Simulation summary

In₄CuIr in P4/mmm / r2SCAN / elastic constant (C11): 132 GPa / elastic constant (C12): 68.1 GPa / elastic constant (C13): 72.2 GPa / elastic constant (C33): 136 GPa / elastic constant (C44): 31.7 GPa / elastic constant (C66): 33.7 GPa
Al₂AuNb in P4/mmm / PBEsol / bulk modulus: 151 GPa
amorphous 95.8HfO₂-4.2Ta₂O₅ (mol%) / r2SCAN+rVV10 (remark: a learned potential made the glass) / density: 9.421 g/cm³ / Young's modulus: 139.157 GPa / mean coordination of the cations: 6.404 / mean bond length: 2.097 Å / formation energy: -3.661 eV/atom
NbGaF₆ in P312 / r2SCAN / bulk over shear modulus: 3.47 / longitudinal sound speed: 2.21 km/s / transverse sound speed: 1.01 km/s / mean sound speed: 1.14 km/s / Debye temperature: 130 K / minimum lattice thermal conductivity: 0.35 W/(m K)
BiAsSe₃ in R3m / HSE06 + SOC / undoped Seebeck coefficient (300 K): -233 μV/K / undoped Seebeck coefficient (600 K): -116 μV/K / undoped Seebeck coefficient (900 K): -82 μV/K
Mn₂NiSr₈N₈ in C2/m / r2SCAN / nearest neighbours (Mn–N): 1.73 Å / nearest neighbours (Ni–N): 1.76 Å / nearest neighbours (Sr–N): 2.52 Å
U2RuGa8 in P4/mmm / r2SCAN / bulk modulus: 101 GPa
Zr4PtCu3 in Pmm2 / r2SCAN / states at the Fermi level: 0.73 per eV per atom
In₂AgTi in P4/mmm / r2SCAN / field gradient Vzz (Ti): -0.46 ×10²¹ V/m² / field gradient's asymmetry (Ti): 0.00 / quadrupole coupling size (Ti): 2.76 MHz / highest NQR line (Ti): 0.590 MHz / field gradient Vzz (Ag): 6.15 ×10²¹ V/m² / field gradient's asymmetry (Ag): 0.00
Pd₅V₄ in I4/mmm / r2SCAN / largest spin moment within a sphere: 1.54 μB / best other order less best altermagnet: -109 meV per magnetic atom
Sr2Pt3Ga4Al in P-4m2 / r2SCAN / volume: 19.9 Å³/atom
Ti2Pt2GeC in R3m / EV93 (remark: doubtful) / mean electronic relative permittivity: 20.35 / long-wavelength refractive index (mean over directions): 4.511
ordered Mg₀.₂₅Cd₀.₇₅O in Cmmm, at 300 K / r2SCAN / cubic forces at classical thermal displacements percent of harmonic: 19 / four phonon percent of heat carrying phonons scattering: 10 / tunnelling percent of conductivity: 8
Y₃PSb₂ in P3̄m1 / PET-OMAD-S (machine-learned potential) / lowest optical phonon at the zone centre (negative if imaginary): 92.79 cm⁻¹
Ag₆MgSc₂ in C2/m / r2SCAN / electrons per atom (filled shells, Sc 3d): 1.9 / band centre from the Fermi level (filled shells, Sc 3d): -1.88 eV / electrons per atom (filled shells, Ag 4d): 9.8 / band centre from the Fermi level (filled shells, Ag 4d): -5.19 eV
BiCoZr in F4̄3m / r2SCAN / electronic permittivity: 18.6 / ionic permittivity: 9.57 / refractive index: 4.32 / birefringence: 0.000 / reflectance below the gap: 0.389 / electronic polarisability: 12.1 Å³ per formula unit
Au₂MoNb₂(112) in I4/mmm / r2SCAN+rVV10 / surface energy: 2.23 J/m2
AlCoMn₂ in F4̄3m / r2SCAN / shear modulus: 93.3 GPa / Young's modulus: 216 GPa / Poisson ratio: 0.16 / density: 6.54 g/cm³ / hydrostatic bulk modulus: 106 GPa / universal anisotropy index: 1.7
CsNb6S8 in P-3 / r2SCAN / nearest neighbours (Nb–S): 2.46 Å / nearest neighbours (Cs–S): 3.31 Å
cubic perovskite CaNbO3 in Pm-3m / SCAN+rVV10 / formation energy: -3.08 eV/atom
CuCo₂SrO₄ in P4/mmm / SevenNet-l3i5 (machine-learned potential) / elastic constant C44: 13.27 GPa / highest zone-centre vibration of the computed cell: 452.1 cm⁻¹ / Poisson's ratio (Hill average): 0.348 / longitudinal speed of sound in a polycrystal: 4.626 km/s / transverse speed of sound in a polycrystal: 2.231 km/s / elastic Debye temperature: 310.5 K
Th₃PN₃ in R3̄ / r2SCAN / mean Bader basin volume (Th): 22.3 Å³ / mean Bader basin volume (P): 31.6 Å³ / mean Bader basin volume (N): 16.5 Å³
In₂Se₂S in I4₁md, antisite sulfur on the indium sublattice, in the growth that favours it most / r2SCAN+rVV10 with HSE06 band edges (remark: From another starting structure this defect rearranged the whole cell, so a lower form exists, its energies are upper limits, and its levels may be wrong) / formation energy with Fermi level at valence band top (charge +3): 1.45 eV / formation energy with Fermi level at valence band top (charge +2): 1.38 eV / formation energy with Fermi level at valence band top (charge +1): 1.26 eV / formation energy with Fermi level at valence band top (charge 0): 1.80 eV / formation energy with Fermi level at valence band top (charge -1): 2.79 eV
C₆H₄N₂O₄ in P2₁/c / r2SCAN+rVV10 / elastic constant (C44): 11.6 GPa / elastic constant (C55): 5.8 GPa / elastic constant (C66): 9.8 GPa / elastic constant (C15): 3.8 GPa / elastic constant (C25): -1.7 GPa / elastic constant (C35): 1.8 GPa
ordered GaAs₀.₇₅P₀.₂₅ in I4̄2m / DD-RSH-CAM with spin-orbit coupling / calculated band gap: 1.74 eV [experiment: GaAs0.75P0.25 (alloy, F-43m): band gap 1.72 eV (film, photoluminescence)]
TiAu4Zn5 in P4/mmm / r2SCAN / formation energy: -0.23 eV/atom
Rh₄CoY₅ in P4/mmm / r2SCAN / interband ε2 (0.5 eV): 73 / interband ε2 (0.75 eV): 50 / interband ε2 (1 eV): 34 / interband ε2 (1.25 eV): 24 / interband ε2 (1.5 eV): 18 / interband ε2 (2 eV): 11
Nb₆Ta in I4/mmm, +1.6% biaxial strain in the (001) plane / SG4 / density of states within about 0.2 eV of the Fermi level: 1.571 states/eV per atom
NpAgK₂O₆ in I4/mmm / r2SCAN / electron mass (in the ab plane): 1.4 m_e
Bi₂HoO₄Cl in P4/mmm, p-type transport / HSE06 / highest power factor over relaxation time (with a coefficient of at least 100 microvolt per K, 300 K): 9.8 ×10¹⁰ W/(m K² s)
In2(N2H6)F8·2H2O in P-1 / r2SCAN+rVV10 (remark: without LO-TO splitting) / highest zone-center phonon: 3265 cm-1
CaB4O7 in Pmn21 / r2SCAN / electron mass (along a): 1.5 m_e / electron mass (along c): 2.2 m_e / electron mass (along b): 4.1 m_e